DFT results

Crystal  Space group  System  experimental value  Functional  Remark  Result
orthorhombic Ti2In  Cmcm, No. 63  (001) biaxial strain, ε∥ = -2.25%, ε⊥ = 0  -  DFT-PBEsol  -  density of states within about 0.2 eV of the Fermi energy 0.974 states/eV per atom; strain energy Es 17.03 meV/atom; average in-plane normal stress (+ tensile, − compressive) -7.228 GPa
tetragonal Cs2RuCl5Br  I4mm, No. 107  -  -  AM05  -  density of states within about 0.2 eV of the Fermi energy 0.768 states/eV per atom; spin polarisation in the vicinity of the Fermi level -99.98 %; highest spin magnetic moment among all atomic sites 1.411 μ_B
tetragonal Ti2VWN2  P4mm, No. 99  cell parameters taken from Ti2TaWN2  -  DFT (r2SCAN)  -  density of states within about 0.2 eV of the Fermi energy 0.671 states/eV per atom; isotropically averaged Drude plasma energy 4.420 eV; intraband plasma frequency ωp (E ∥ ab) 5.175 eV; ħω_p,c 2.246 eV; ⟨ρλ⟩ (orientational average) 10.70 10⁻¹⁶ Ω m²; ρλ perpendicular to the c-axis 8.108 10⁻¹⁶ Ω m²
SnPbAs2  R3m  +3.6% shear strain between [11-20] and [1-100]  -  DFT (LDA)  -  density of states within about 0.2 eV of the Fermi energy 0.484 states/eV per atom; mean carrier speed at the Fermi energy 7.581 10⁵ m/s
orthorhombic RuB2  -  -  -  hybrid DFT (HSE06)  -  density of states within about 0.2 eV of the Fermi energy 0.119 states/eV per atom
Lu2PN2  I4/mmm  -  -  DFT-PBEsol  -  density of states within about 0.2 eV of the Fermi energy 0.383 states/eV per atom
rutile WO2  P42/mnm, No. 136  external pressure of 3 GPa  -  optB88-vdW  -  density of states within about 0.2 eV of the Fermi energy 0.313 states/eV per atom
Zr4BN3  Pm-3m  at 6 GPa  -  DFT (r2SCAN)  -  density of states within about 0.2 eV of the Fermi energy 0.294 states/eV per atom
tetragonal CaCu8As4 (1 0 1)  I4/m, No. 87  7.1-Å-thick slab  -  DFT-PBEsol  -  density of states within about 0.2 eV of the Fermi energy 0.425 states/eV per atom
Co2FeSi  Fm-3m  -2.4% uniaxial strain along [001]  unstrained Co2FeSi (L2_1 full Heusler, Fm-3m): ordered moment = 2.6 μB (for Fe, 300 K, XMCD at L2)  DFT (LDA)  -  density of states within about 0.2 eV of the Fermi energy 1.365 states/eV per atom; mean carrier speed at the Fermi energy 1.969 10⁵ m/s; spin polarisation in the vicinity of the Fermi level -68.22 %; highest spin magnetic moment among all atomic sites 2.456 μ_B; strain energy Es 0.692 meV/atom; uniaxial tensile stress (negative in compression) -1.681 GPa
monoclinic PdCrS4  P2/m, No. 10  -  -  vdW-DF-cx  -  density of states within about 0.2 eV of the Fermi energy 0.433 states/eV per atom; spin polarisation in the vicinity of the Fermi level 54.25 %; highest spin magnetic moment among all atomic sites 2.508 μ_B
tetragonal SrMg2La  P4/mmm, No. 123  -  -  WC+SOC  -  density of states within about 0.2 eV of the Fermi energy 0.929 states/eV per atom
tetragonal Cd8Pb  I4/mmm, No. 139  -  -  DFT (LDA)  doubtful  density of states within about 0.2 eV of the Fermi energy 0.302 states/eV per atom
monoclinic Ag2Cu3CoSn2  Pm, No. 6  external pressure of 6 GPa  -  MS1  -  density of states within about 0.2 eV of the Fermi energy 0.451 states/eV per atom
In2Ga2NSb3  P3m1  on the lattice of In2Al2NSb3  -  DFT (r2SCAN)  -  density of states within about 0.2 eV of the Fermi energy 0.144 states/eV per atom
MgTi4N5  Immm  -  -  MS-PBEl  -  density of states within about 0.2 eV of the Fermi energy 0.307 states/eV per atom
hexagonal TiNi3SiGe  P-6m2, No. 187  external pressure of 4 GPa  -  hybrid DFT (HSE06)  -  density of states within about 0.2 eV of the Fermi energy 0.370 states/eV per atom
cubic NbS  Fm-3m, No. 225  -  -  DFT (r2SCAN)  -  density of states within about 0.2 eV of the Fermi energy 0.903 states/eV per atom; mean carrier speed at the Fermi energy 7.227 10⁵ m/s; energy relative to the NiAs-type phase 469.1 meV/atom
hexagonal TiPd2Al  P63/mmc, No. 194  -  -  MS-B86bl  -  density of states within about 0.2 eV of the Fermi energy 0.674 states/eV per atom
InAs  P-6m2  -  -  HISS+SOC  -  density of states within about 0.2 eV of the Fermi energy 0.412 states/eV per atom
MnTiVO4  Cm  -  -  DFT-PBEsol  not the ground state  density of states within about 0.2 eV of the Fermi energy 0.617 states/eV per atom; spin polarisation in the vicinity of the Fermi level 48.26 %; highest spin magnetic moment among all atomic sites 4.170 μ_B
SrGa6  P4/mmm  -  -  AM05  -  density of states within about 0.2 eV of the Fermi energy 0.335 states/eV per atom
MoCu2Ni  P4/mmm  -  -  DFT (r2SCAN)  doubtful: a missing or small moment may come from starting with too little spin, or none  density of states within about 0.2 eV of the Fermi energy 1.306 states/eV per atom; mean carrier speed at the Fermi energy 2.720 10⁵ m/s
tetragonal MnRh5Ni2  I4/mmm, No. 139  -  -  v2-sregTM  doubtful  density of states within about 0.2 eV of the Fermi energy 1.174 states/eV per atom; spin polarisation in the vicinity of the Fermi level 21.15 %; highest spin magnetic moment among all atomic sites 3.327 μ_B